DFT results

formula; space group; system; method; directionally averaged linear coefficient of thermal expansion (CTE) at 300 K [10⁻⁶/K]; Grüneisen γ(300 K); isobaric heat capacity at 300 K [J/(mol K)]; entropy at 298.15 K [J/(mol K)]; experimental value
rock-salt MgS; Fm-3m, #225; at 15 gigapascals; DFT (PBEsol); 7.552; 1.322; 42.82; 41.42; "MgS (Fm-3m) at ambient pressure: heat capacity = 45.6 J/(mol K) (298.15 K, evaluated compilation), standard entropy = 50.33 J/(mol K) (298.15 K); MgS (cubic, Fm-3m) at ambient pressure: linear thermal expansion coefficient = 14.6 10⁻⁶/K"